DFT results

We ran r2SCAN meta-GGA on the (11-20) surface of Y2CN2O2 (#164) (3.7-Å-thick slab) and found that its E_vac − E_CBM is 1.44 eV.

We ran r2SCAN meta-GGA on MgCu2SiS4 (#121) and found that its maximum longitudinal piezoelectric coefficient e33* is 0.26 C/m², its maximum longitudinal piezoelectric coefficient d33* is 2.9 pC/N, its largest shear piezoelectric modulus d is 7.1 pC/N, its absolute hydrostatic piezoelectric constant dh is 0.0 pC/N, its maximum longitudinal piezoelectric voltage coefficient g33* is 39.9 mV m/N and its maximum thickness-mode electromechanical coupling coefficient k_t² is 0.7 %.

When mobile electrons in GaAgLa2S5 (#36) is calculated with r2SCAN + spin-orbit coupling, the Seebeck coefficient at 600 K and a carrier concentration of 1e+18 cm⁻³ is -600 uV/K, the Seebeck coefficient at 600 K and a carrier concentration of 1e+19 cm⁻³ is -402 uV/K, the Seebeck coefficient at 600 K and a carrier concentration of 1e+20 cm⁻³ is -206 uV/K and the Seebeck coefficient at 600 K and a carrier concentration of 1e+21 cm⁻³ is -50 uV/K.

When Al6CuRu2 (#12) (+1.2% strain applied along the [100] axis) is calculated with r2SCAN meta-GGA, the D(E) averaged from about 0.2 eV below to about 0.2 eV above EF is 0.191 states/eV per atom, the strain energy is 1.202 meV/atom and the longitudinal stress in uniaxial tension (+) or compression (−) is 2.370 GPa.

We ran r2SCAN+rVV10 on a cubic gallium antimonide (110)/cubic Ca3BiN(110) stack and found that its work of separation W_sep is 0.616 J m⁻² and its shortest nearest-neighbor distance across the interface is 2.96 Å.

When FrCsPtH2 (I4mm) is calculated with HSE06 hybrid DFT, the energy relative to the P4/mmm ordering is -0.187 meV/atom.

When a δ-ZnCl2(010)/PbFCl-type calcium hydride bromide (001) stack is calculated with r2SCAN+rVV10, the work of separation W_sep is 0.173 J m⁻², the shortest nearest-neighbor distance across the interface is 3.32 Å and the interface dipole potential is 0.0857 eV.

We ran r2SCAN+U on USrO3 (#62) and found that its μ_0M_s is 0.29 T.

When Zn2PbRb3F9 (#164) is calculated with r2SCAN meta-GGA, the r²SCAN energy gap without spin-orbit interaction is 4.42 eV.

When CTGS (TaGa3Ca3Si2O14) is calculated with r2SCAN0, the incompressibility is 118 GPa.

When Ti4SiBi2 (#140) is calculated with r2SCAN meta-GGA, the Si–Si nearest-neighbor distance is 2.46 Å, the Ti–Si nearest-neighbor distance is 2.58 Å and the Ti–Bi nearest-neighbor distance is 2.90 Å.

We ran r2SCAN+rVV10 on C6H5N3O2 (#19) and found that its carbon 2p occupation number per atom is 2.7, its carbon 2p band centre (filled states only, valence band top at zero) is -5.74 eV, its hydrogen 1s occupation number per atom is 0.7, its hydrogen 1s band centre (filled states only, valence band top at zero) is -7.36 eV, its oxygen 2p occupation number per atom is 4.5 and its oxygen 2p band centre (filled states only, valence band top at zero) is -3.69 eV.

We ran DFT (PBEsol) on CaSrO2 (#141) and found that its lowest Γ-point phonon frequency excluding acoustic modes (imaginary reported as negative) is 141.2 1/cm, its one-third of the trace of the high-frequency dielectric tensor is 3.877, its lattice thermal conductivity at 300 K, averaged over x, y and z is 6.363 W m-1 K-1, its κph(300 K) perpendicular to the c axis is 6.333 W m-1 K-1, its κph ∥ c at 300 K is 6.421 W m-1 K-1 and its Tr(κL)/3 at 300 K with zero isotopic mass variance is 6.378 W m-1 K-1.

We ran r2SCAN meta-GGA on Cu3Mo4Y2C3 (#15) and found that its plasma energy is 2.27 eV, its RMS Fermi velocity is 2.38 ×10⁵ m/s, its ρ0λ product is 24.4 ×10⁻¹⁶ Ω m², its plasma frequency along the direction where it is lowest is 1.85 eV, its maximum plasma energy ħω_p is 2.49 eV and its best-axis ρλ is 20.4 ×10⁻¹⁶ Ω m².

When La3Rh8Pd (R-3m) is calculated with r2SCAN meta-GGA, the reflectivity (450 nm) is 57 %, the reflectivity (550 nm) is 63 %, the reflectivity (633 nm) is 66 % and the reflectivity (650 nm) is 67 %.

When Au(111) on LiTaO3(11−20) (lithium niobate structure) is calculated with r2SCAN+rVV10, the interfacial distance is 2.24 Å.

When a hexagonal nickel antimonide (0001)/cubic yttrium hexaboride (111) stack, lattice match 2 is calculated with r2SCAN+rVV10, the shortest nearest-neighbor distance across the interface is 1.98 Å.

When Sc2CaTe4 (#10) is calculated with HSE06 hybrid DFT, the calculated band gap Eg is 0.85 eV.

When V2CuAl3 (P63/mmc) is calculated with r2SCAN meta-GGA, the E_coh is 4.32 eV/atom and the crystal density is 4.76 g/cm³.

When the point defect V_Mg in MgSiP2 (#33) is calculated with r2SCAN with HSE06 band edges (remark: further charges may be stable), the ZPL position for electron capture by a center of charge -1 is 1.38 eV, the Franck-Condon shift dFC for capture of an electron by a center of charge -1 is 0.24 eV, the average phonon energy ⟨ħω⟩ for electron trapping at a defect of charge -1 is 42 meV, the lower bound on the HR factor for electron capture at charge -1 is 5.7, the configuration-coordinate crossing-point barrier for electron capture by the -1 charge state is 1.36 eV and the PL peak position for radiative electron capture by the -1 charge state is 1.14 eV.

We ran r2SCAN meta-GGA on Y2O3 (#167) and found that its convex hull distance ΔE_hull is 50 meV/atom, its E_coh is 7.17 eV/atom and its crystal density is 5.15 g/cm³. When Y2O3 (Ia-3) is measured, the cohesive energy is 7.257 eV per atom (heats of formation). When Y2O3 (cubic, Ia-3) is measured, the density is 5 g/cm³.

We ran rVV10 on V3LiO8 (#11) and found that its formation energy per atom is -2.48 eV/atom.

We ran r2SCAN+rVV10 on Cs3At2Br (#164) and found that its Cs–Br nearest-neighbor distance is 3.65 Å and its Cs–At nearest-neighbor distance is 3.89 Å.

When In2CoIO8 (#65) is calculated with r2SCAN meta-GGA, the hole mass along the a-axis is 0.81 m_0, the hole effective mass along [001] is 17 m_0 and the hole effective mass along b is 33 m_0.

We ran r2SCAN meta-GGA on InGaS2 (C2/c) and found that its calculated minimum direct band gap is 1.344 eV.

When Y3AuIn5 (P-62m) is calculated with r2SCAN meta-GGA, the incompressibility is 70 GPa.

When Y2C (#227) is calculated with r2SCAN meta-GGA, the ε′(633 nm) is 7.5 and the imaginary part of the dielectric constant at a wavelength of 633 nm is 10.

When C32H24N6O2 (#2) is calculated with r2SCAN+rVV10, the convex hull distance ΔE_hull is 227 meV/atom, the E_coh is 5.29 eV/atom and the crystal density is 1.47 g/cm³.

We ran r2SCAN+rVV10 on K2PbPuTe4 (P2/m) and found that its convex hull distance ΔE_hull is 24 meV/atom, its E_coh is 3.41 eV/atom, its crystal density is 5.87 g/cm³ and its E_form (SOC) is -1.057 eV/atom.

When a-(Al2O3)0.418(SiO2)0.468(SrO)0.113 is calculated with r2SCAN+rVV10 (remark: a learned potential made the glass), the harmonic heat capacity at 500 K is 0.919 J/g·K and the harmonic heat capacity at 600 K is 0.971 J/g·K.

We ran DFT (PBEsol) on scheelite-type ZnCaF4 (remark: without LO-TO splitting) and found that its highest-frequency Γ mode without LO–TO splitting is 471 1/cm. When ZnCaF4 (I41/a) is measured, the highest zone-centre phonon is 474 cm⁻¹ (scheelite, single crystal, 300 K, Raman scattering).

When the (10-10) surface of Co2AlSi2 (P-3m1) (10.1 Å film) is calculated with HSE06 hybrid DFT (remark: doubtful: it includes the strain energy of another functional's geometry), the specific surface energy is 2.53 J m⁻².